## TaCr2 (Fd-3m, 298 K)
Experimental results
formation enthalpy: -26.99 kJ/mol